DFT results

## InSnAsSe in P3m1
HSE06 results
computed lowest direct bandgap: 0.61 eV
computed SOC-corrected band gap: 0.47 eV
computed smallest same-k valence-to-conduction gap with SOC: 0.59 eV

## rutile vanadium dioxide, +2.4% uniaxial strain along [110]
r2SCAN results
magnetic moment: 0.33 Bohr magnetons per atom

## orthorhombic Ba₄Ru₃O₁₀ in Cmce
r2SCAN+D3 results
cell length a: 5.758 angstrom
length of lattice vector b: 13.230 angstrom
unit cell dimension c: 13.047 angstrom
experiment: a = 5.759, b = 13.228, c = 13.034 Å (single crystal, 20 K, synchrotron single-crystal X-ray diffraction, on the paper's own axes)

## triclinic C₁₀H₉NO₆Zn in P1̄
HSE06 results
computed energy band gap: 4.61 eV

## V6P2N in C2/m
r2SCAN results
C46: -3.1 GPa

## Fr3KF4 in Cmmm
r2SCAN results
computed energy band gap: 5.12 eV

## cubic LuHg in Pm3̄m, on the lattice of LiHg
PBEsol results
average nearest-neighbor distance: 2.826 angstrom
average distance from the Lu site to its 8 nearest neighbors: 2.826 angstrom

## cubic LiTaRuSi in F4̄3m
r2SCAN results
NN Li–Ta separation: 2.60 angstrom
NN Ru–Si separation: 2.60 angstrom
NN Ta–Ru separation: 2.60 angstrom

## triclinic BaCu₃NbO₅ in P1̄
HSE06 results
formation energy: -1.86 eV atom⁻¹

## Ta6CrRh in I4/mmm
r2SCAN results
CIELAB lightness: 81
CIELAB a*: 2
b* coordinate in CIELAB colour space: 4
metric chroma C*ab: 4

## CaMnO2 in P4/mmm
r2SCAN results
TN: 111 K
mean-field transition temperature TMF: 164 K
TCW: -263 K

## film of AlF₃(101̄4) on orthorhombic perovskite BaTiO₃(010)
r2SCAN+rVV10 results
interfacial work of separation: 1.34 J m⁻²
minimum atom–atom distance between film and substrate: 1.82 angstrom
dipole-induced potential shift at the interface: 3.23 eV

## hexagonal titanium aluminide in P6̄m2
r2SCAN results
incompressibility: 114 GPa
experiment: TiAl (γ, P4/mmm): bulk modulus = 111 GPa

## orthorhombic Sc₃BSe₆ in Cmc2₁
r2SCAN results
energy above the convex hull: 122 meV/atom
cohesive energy Ec: 4.75 eV atom⁻¹
density ρ: 4.75 g/cm³

## Cu3AgZn4 in P4/mmm
r2SCAN results
shear modulus G: 33.5 GPa
Young's modulus of elasticity: 92.2 GPa
Poisson's ratio: 0.38
density ρ: 8.78 g/cm³
bulk modulus of elasticity: 127 GPa
AU: 15

## cubic K₂AgSb₃O₉ in Pn3̄, N-on-O substitution, site 24h at 0.04 0.09 0.75, in the growth that favours it most
r2SCAN with HSE06 band edges results
energy of formation for net charge +1 with the electron chemical potential at the VBM: 3.50 eV
energy of formation for net charge 0 with the electron chemical potential at the VBM: 4.18 eV
energy of formation for net charge -1 with the electron chemical potential at the VBM: 6.13 eV

## tetragonal Ba₄AgIn₂ in I4/mmm
r2SCAN results
volume-normalized absorption cross section of a small nanosphere in water (400–700 nm): 33 μm²/μm³
volume-normalized absorption cross section of a small nanosphere in water (700–1350 nm): 9.8 μm²/μm³

## tetragonal YAgMgF₆ in P4₂nm
HSE06 results
computed lowest direct bandgap: 5.16 eV
computed SOC-corrected band gap: 4.87 eV

## (100) monoclinic Ba₃Ge₂N₂ surface in P2₁/m, Ge termination above Ba
r2SCAN+rVV10 results
workfunction: 2.74 eV

## monoclinic GeSiON₂ in Cm
r2SCAN results
density ρ: 3.78 g/cm³
E_hull (compound itself excluded from the hull): 51 meV/atom
cohesive energy Ec: 5.43 eV atom⁻¹

## triclinic Na₂Pd(SO₄)₂ in P1̄
r2SCAN results
energy above the convex hull: 0.0 meV/atom
cohesive energy Ec: 4.27 eV atom⁻¹
density ρ: 3.23 g/cm³

## monoclinic K₂PdS₃ in C2/m
AM05 results
remark: doubtful
electron effective mass: 2.39 m_e

## Ba2Au3In2 in C2/m
r2SCAN results
volume per atom: 30.8 Å3/atom

## tetragonal LaYGa₂ in P4/mmm
r2SCAN results
formation energy: -0.65 eV atom⁻¹

## cubic La₇Sc in Fm3̄m
r2SCAN results
shortest La–La bond length: 3.68 angstrom
NN La–Sc separation: 3.68 angstrom

## Ca8AsP3I4 in R-3m, I vacancy, site 9d at 0.5 0 0.5
r2SCAN+rVV10 with HSE06 band edges results
luminescence band width at 300 K for capture of a hole by the defect with charge 0: 0.34 eV

## orthorhombic Ba₂NiZrS₅ in Cmc2₁, at 300 K
r2SCAN+rVV10 results
a-axis phonon thermal conductivity κph: 3.6 W/(m K)
κL along b: 0.99 W/(m K)
lattice thermal conductivity along the c axis: 1.2 W/(m K)

## tetragonal Hf₂MnRu in P4/mmm
r2SCAN results
magnitude of the Mn spin magnetic moment with spin-orbit coupling: 2.83 μ_B

## hexagonal PaNiAs in P6̄m2
r2SCAN results
volume-normalized absorption cross section of a small nanosphere in water (400–700 nm): 13 μm²/μm³
volume-normalized absorption cross section of a small nanosphere in water (700–1350 nm): 5.4 μm²/μm³

## orthorhombic Y₃Ag₂Al₉ in Immm
r2SCAN results
bare Drude plasma energy: 3.10 eV
minimum unscreened ħω_p over polarizations: 2.53 eV
lowest plasmon excitation energy: 14.39 eV
percentage of solar radiation absorbed by an opaque slab: 39 %
T_lum (film thickness 10 nm): 16 %
width of the hyperbolic region: 0.00 eV

## trigonal Hf₂Ta₃VC₆ in P3̄m1
SevenNet-l3i5 (machine-learned potential) results
lowest zone-center optical phonon frequency (negative if imaginary): 68.57 cm^-1

## orthorhombic Eu₂STe in Pmc2₁
r2SCAN+SOC results
maximum site-projected spin moment: 6.551 μ_B
maximum magnitude of the site-projected orbital moment: 0.146 μ_B